DFT results

Compound, Space group, System, Theory, ΔE_f [eV per atom], experiment
RaBaPbTeO6, R3, -, HSE, -1.85, -
Y2Ni2PbBi, P-4m2, -, r²SCAN, -0.62, -
NaAlBrCl3, Cm, -, r²SCAN+rVV10, -1.83, -
RbSrPt4, Cmmm, -, r²SCAN, -0.51, -
PtF4, C2/c, no spin, r²SCAN+rVV10, -1.41, "PtF4 (Fdd2): formation enthalpy -681.2 kJ/mol, or -1.412 eV per atom (at 298 K, by solution calorimetry)"
AcCoO3, Pm-3m, -, r²SCAN, -2.52, -
Na2Ca3AuSb3, Amm2, -, LAK, -0.82, -
La2InAl2Sn, Imm2, -, r²SCAN, -0.65, -
SnICl, Pca21, -, rev-vdW-DF2, -0.84, -
ZrTi2TaN4, P4mm, -, r²SCAN, -1.68, -
NaTl3, Pm-3m, -, GGA-PBEsol, -0.08, -
Ra2P2Se6, P21/c, -, r²SCAN+rVV10, -1.19, -